Values from experiment

Task: give the experimental result for RbCoF3 (Pm-3m, 5 atoms per cell).
Answer: unit-cell volume 71.01 Å³